With r2SCAN+rVV10, we obtain for orthorhombic SrThBr$_{6}$ (strontium thorium bromide) [Pmma] a static permittivity of 9.9.
With r2SCAN+rVV10, we obtain for orthorhombic Cs$_{3}$VTe$_{2}$S$_{2}$ [Fmm2] (remark: without LO-TO splitting) a top optical phonon of 499 cm-1.
Calculations on tetragonal manganese molybdate [I4$_{1}$/a] with r2SCAN+U+rVV10 yield a volume of 11.3 Å³/atom. Experimentally, MnMoO4 (C2/m) has a volume of 14.23 Å³/atom (diffraction).
With PBE, we obtain for hexagonal RuVN$_{2}$ (ruthenium vanadium nitride) [P-6m2] a lowest optical phonon at the zone centre (negative if imaginary) of -159.5 cm⁻¹.
Calculations on orthorhombic Na$_{8}$O$_{3}$(O$_{2}$) [Cmmm] with r2SCAN yield a volume of 13.8 Å³/atom.
With r2SCAN, we obtain for rhombohedral Na$_{2}$RuTeO$_{6}$ [R3] a density of 4.88 g/cm³, an energy above competing phases of -10 meV/atom and a cohesive energy of 4.24 eV/atom.
Calculations on trigonal BaGaGeH [P3m1] with PBEsol yield a bulk modulus of 50 GPa.
With r2SCAN with spin-orbit coupling, we obtain for Nb2SbH2Te3 [Pm] a mean spin splitting at the Fermi level in r2SCAN of 87 meV.
With PBE, we obtain for hexagonal intermetallic BaRh$_{2}$ [P6/mmm] a largest atomic moment of 0.56 μB, a magnetisation of 0.18 T, a size of the spin polarisation at Fermi level of 5 % and a lead of parallel spins over the best other order of 1 meV per magnetic atom.
Calculations on tetragonal NeVOF$_{2}$ [P4mm] with r2SCAN+rVV10 yield a density of 3.69 g/cm³ and a cohesive energy of 4.31 eV/atom.
Calculations on a two-dimensional crystal of orthorhombic antimony telluride [Pnma] (thickness of 2 layers) with PBE+D3(BJ) yield a cleavage energy of 0.55 J/m2.
With r2SCAN, we obtain for tetragonal Nb$_{5}$Te$_{4}$ (niobium telluride) [I4/m] (NM calculation) a theoretical band gap of 0.00 eV.
Calculations on SrNi2GeSi [I4mm] with PBEsol yield a phonon-limited resistivity at 300 K of 26.0 μΩ cm.
Calculations on monoclinic Rb$_{3}$CuSnO$_{5}$ (rubidium copper tin oxide) [P2$_{1}$/m] with r2SCAN+rVV10 yield a volume of 18.9 Å³/atom.
Calculations on tetragonal LiAlGe (lithium aluminum germanide) [I4$_{1}$md] with PBEsol (remark: without LO-TO splitting) yield a top optical phonon of 385 cm-1.
Calculations on a 5 nm layer of Ga$_{19}$In$_{17}$N$_{36}$:Sr with HSE06 multiphonon and radiative capture coefficients in Shockley-Read-Hall statistics yield a log10 of the SRH lifetime of -8.47 s.
Calculations on trigonal K$_{8}$Li$_{6}$Be$_{6}$GeF$_{30}$ [P3] with r2SCAN, of the electrons alone, at long wavelengths yield a birefringence of 0.011 and a refractive index of 1.310.
Calculations on rhombohedral GaBP$_{2}$ [R3m] (uniaxially strained by +4.5% along [11-20]) with PBEsol yield a volume of 16.1 Å³/atom.
With PBEsol, harmonic, we obtain for cubic intermetallic TiIr$_{2}$Zn [Fm-3m] (element: Zn) a root-mean-square displacement of Zn along one axis at 298 K by PBEsol of 0.067 Å.
With MACE-MPA-0 (machine-learned potential), we obtain for trigonal CaSn$_{2}$Ge$_{2}$ (calcium tin germanide) [P-3m1] a lowest optical phonon at the zone centre (negative if imaginary) of 56.99 cm⁻¹.
With PET-OMat-S (machine-learned potential), we obtain for half-Heusler lithium zinc phosphide a lowest optical phonon at the zone centre (negative if imaginary) of 224.2 cm⁻¹.
With r2SCAN, we obtain for cubic intermetallic MgPtCd$_{2}$ [Fm-3m] a least plasma energy over polarisations of 7.95 eV, a share of sunlight that a flat surface absorbs of 26 %, a plasmonic quality −ε1/ε2 at 633 nm of 2.66, a reflectance at 633 nm of 79 %, a transmittance of daylight through a film 10 nm thick of 53 % and a contrast of the reflectance between polarisations at 633 nm of 0 points.
With HSE06, we obtain for rhombohedral tristrontium dibismuthide [R-3c] a theoretical band gap of 1.02 eV.
Calculations on the (001) surface of B20 NiSi [P213] (6.7 Å film) with r2SCAN+rVV10 yield a work function of 4.73 eV. In experiments on NiSi (Pnma), the work function is 4.82 eV.